* CaAg2Ga in Pnma: DFT (r2SCAN) length of lattice vector a 7.804 angstrom, length of lattice vector b 7.385 angstrom, unit-cell edge length c 5.763 angstrom, ρ_calc 6.511 g cm⁻³, average nearest-neighbor distance 2.751 angstrom, shortest nearest-neighbor distance 2.632 angstrom
* alpha-AgGaO2: optB88-vdW length of lattice vector a 3.021 angstrom, unit-cell edge length c 18.748 angstrom [measured: a = 2.991, c = 18.555 Å (3-layer polytype, powder XRD)]
* HfTaGa in P4/nmm: DFT (r2SCAN) length of lattice vector a 3.865 angstrom, unit-cell edge length c 7.442 angstrom, ρ_calc 12.82 g cm⁻³, average nearest-neighbor distance 2.774 angstrom, avg. distance from Hf to its 9 NNs 3.007 angstrom
* Ti3Te in Pm-3n: DFT (r2SCAN) length of lattice vector a 5.186 angstrom, ρ_calc 6.457 g cm⁻³, average nearest-neighbor distance 2.670 angstrom
* Zn2SSe in Pm: hybrid DFT (HSE06) length of lattice vector a 6.809 angstrom, length of lattice vector b 3.932 angstrom, unit-cell edge length c 12.87 angstrom
* L12 Fe3Ga in Pm-3m, -1.5% uniaxial strain along [111]: DFT-PBEsol length of lattice vector a 3.588 angstrom, ρ_calc 8.530 g cm⁻³, average nearest-neighbor distance 2.522 angstrom, smallest first-neighbour distance of iron 2.522 angstrom, longest Fe–neighbour distance in the first coordination sphere 2.553 angstrom, average lateral strain 0.334 % [measured: unstrained Fe3Ga (Pm-3m): a = 3.701 Å (diffraction)]
* Pt8Cu3AgGa4 in Immm: DFT (r2SCAN) length of lattice vector a 5.695 angstrom, length of lattice vector b 7.050 angstrom, unit-cell edge length c 11.40 angstrom, ρ_calc 15.52 g cm⁻³, average nearest-neighbor distance 2.642 angstrom, smallest first-neighbour distance of copper 2.616 angstrom
* Ba2HfSe4 in I4/mmm: hybrid DFT (HSE06) length of lattice vector a 5.149 angstrom, unit-cell edge length c 16.35 angstrom, ρ_calc 5.892 g cm⁻³, average nearest-neighbor distance 2.778 angstrom
* Co4InO8 in F-43m, Rh-for-Co substitution (RhCo), 1 in 8: DFT (r2SCAN) length of lattice vector a 8.216 angstrom, avg. dopant–NN distance (6 neighbors) 2.020 angstrom, relative variation of the volume per atom 2.466 %
* Sr2YbNbO6 in P21/c: DFT-PBE length of lattice vector a 5.828 angstrom, length of lattice vector b 5.886 angstrom, unit-cell edge length c 10.086 angstrom, beta 125.07 deg [measured: a = 5.79, b = 5.817 Å (295 K, neutron powder diffraction, on the paper's own axes)]
* fergusonite GdNbO4, Eu-for-Gd substitution (EuGd), 1 in 4: DFT-PBEsol length of lattice vector a 7.062 angstrom, length of lattice vector b 11.02 angstrom, unit-cell edge length c 5.088 angstrom, avg. dopant–NN distance (8 neighbors) 2.389 angstrom, relative variation of the volume per atom 0.161 %
* AuCoO2 in P63/mmc: DFT (r2SCAN) length of lattice vector a 2.883 angstrom, unit-cell edge length c 12.17 angstrom
* Cd2Hg2SeS3 in C2: hybrid DFT (HSE06) length of lattice vector a 13.35 angstrom, length of lattice vector b 5.966 angstrom, unit-cell edge length c 5.963 angstrom, ρ_calc 6.261 g cm⁻³, average nearest-neighbor distance 2.566 angstrom, β angle of the conventional unit cell 116.5 deg
* Pb2Ti4O9F2 in C2/m, -1% biaxial strain in the (010) plane: DFT (r2SCAN) length of lattice vector a 14.62 angstrom, length of lattice vector b 3.852 angstrom, unit-cell edge length c 10.17 angstrom, ρ_calc 6.248 g cm⁻³, average nearest-neighbor distance 1.985 angstrom, smallest first-neighbour distance of oxygen 1.769 angstrom [measured: Pb2Ti4O9F2 (C2/m): a = 14.63, b = 3.83 Å (powder, synchrotron X-ray Rietveld refinement, on the paper's own axes)]
* α-Nb2C in Pnma: MS2 length of lattice vector a 10.930 angstrom, length of lattice vector b 3.082 angstrom, unit-cell edge length c 4.965 angstrom
* Y2ScInN4 in P4/mmm: DFT (r2SCAN) length of lattice vector a 4.768 angstrom, unit-cell edge length c 4.745 angstrom, ρ_calc 6.059 g cm⁻³, average nearest-neighbor distance 2.373 angstrom, smallest first-neighbour distance of yttrium 2.373 angstrom, longest Y–neighbour distance in the first coordination sphere 2.384 angstrom
* MnCo2Pt8 in C2/m, -1% biaxial strain in the (100) plane: DFT-PBEsol length of lattice vector a 13.94 angstrom, length of lattice vector b 3.801 angstrom, unit-cell edge length c 6.019 angstrom, ρ_calc 18.68 g cm⁻³, average nearest-neighbor distance 2.643 angstrom, smallest first-neighbour distance of manganese 2.690 angstrom
* Cs3ReO4 in I-42m: DFT (r2SCAN) length of lattice vector a 6.791 angstrom, unit-cell edge length c 8.350 angstrom
* Cd2Zn4S5Te in P3: DFT (r2SCAN) length of lattice vector a 6.945 angstrom, unit-cell edge length c 6.534 angstrom, ρ_calc 4.711 g cm⁻³, average nearest-neighbor distance 2.398 angstrom, smallest first-neighbour distance of cadmium 2.536 angstrom, longest Cd–neighbour distance in the first coordination sphere 2.800 angstrom
* Sr2ScAuO6 in Fm-3m, at 6 GPa: hybrid DFT (HSE06) length of lattice vector a 7.929 angstrom, ρ_calc 6.837 g cm⁻³, average nearest-neighbor distance 2.122 angstrom, smallest first-neighbour distance of strontium 2.804 angstrom, longest Sr–neighbour distance in the first coordination sphere 2.804 angstrom, volume change -3.416 %
* InGa3PAs3 in R3m, +3% uniaxial strain along [1-100]: DFT (r2SCAN) length of lattice vector a 4.127 angstrom, unit-cell edge length c 39.63 angstrom, ρ_calc 5.037 g cm⁻³, average nearest-neighbor distance 2.463 angstrom, smallest first-neighbour distance of arsenic 2.440 angstrom, longest As–neighbour distance in the first coordination sphere 2.577 angstrom
* Mo6IrAl in Pm-3: DFT (r2SCAN) length of lattice vector a 4.959 angstrom, ρ_calc 10.82 g cm⁻³, average nearest-neighbor distance 2.531 angstrom
* NiTi in P21/m: DFT-PBEsol length of lattice vector a 2.887 angstrom, length of lattice vector b 3.975 angstrom, unit-cell edge length c 4.737 angstrom, ρ_calc 6.679 g cm⁻³, average nearest-neighbor distance 2.496 angstrom, β angle of the conventional unit cell 102.9 deg [measured: a = 2.884, b = 4.11, c = 4.665 Å (10 K, powder neutron diffraction, on the paper's own axes), density 6.45 g/cm³ (low-temperature phase, Nitinol, near-equiatomic)]
* InTe in Fm-3m: r²SCAN+D3 length of lattice vector a 6.188 angstrom [measured: a = 6.16 Å (diffraction)]
* KLuW2O8 in C2/c: DFT-PBE length of lattice vector a 10.862 angstrom, length of lattice vector b 10.361 angstrom, unit-cell edge length c 7.588 angstrom, beta 131.27 deg [measured: a = 10.576, b = 10.214, c = 7.487 Å (single crystal, single-crystal X-ray diffraction, on the paper's own axes)]
* chalcopyrite CuGaTe2 in I-42d: DFT-PBE length of lattice vector a 6.094 angstrom, unit-cell edge length c 12.169 angstrom [measured: a = 6 Å (chalcopyrite, 300 K)]
* wadeite-type K2Si4O9: SCAN length of lattice vector a 6.601 angstrom, unit-cell edge length c 9.519 angstrom [measured: a = 6.612, c = 9.51 Å (high-pressure phase K2SiSi3O9)]
* BeZnCdTe3 in Cc: hybrid DFT (HSE06) length of lattice vector a 7.438 angstrom, length of lattice vector b 13.04 angstrom, unit-cell edge length c 7.385 angstrom, ρ_calc 5.560 g cm⁻³, average nearest-neighbor distance 2.546 angstrom, β angle of the conventional unit cell 108.2 deg
* Pd2CuGa in P4/mmm, -0.8% biaxial strain in the (001) plane: DFT (r2SCAN) length of lattice vector a 3.951 angstrom, unit-cell edge length c 3.504 angstrom, ρ_calc 10.50 g cm⁻³, average nearest-neighbor distance 2.641 angstrom, smallest first-neighbour distance of palladium 2.641 angstrom, longest Pd–neighbour distance in the first coordination sphere 2.794 angstrom
* Sb6SeS5 in P1, at 0.5 GPa: r²SCAN+D3(BJ) length of lattice vector a 5.562 angstrom, length of lattice vector b 7.460 angstrom, unit-cell edge length c 8.597 angstrom, ρ_calc 5.035 g cm⁻³, average nearest-neighbor distance 2.532 angstrom, smallest first-neighbour distance of selenium 2.650 angstrom
* D03 Fe3Ge, Pt-for-Ge substitution (PtGe), 1 in 8: DFT (r2SCAN) length of lattice vector a 5.782 angstrom, avg. dopant–NN distance (8 neighbors) 2.534 angstrom, relative variation of the volume per atom 1.546 %
* fergusonite LaNbO4 in C2/c, Fe-for-Nb substitution (FeNb), 1 in 4: DFT-PBEsol (remark: doubtful: the cells may differ in a second way, such as a distortion that only some of them made, so their differences needn't come from the stated change) length of lattice vector a 7.260 angstrom, length of lattice vector b 11.48 angstrom, unit-cell edge length c 5.150 angstrom, relative variation of the volume per atom -2.163 %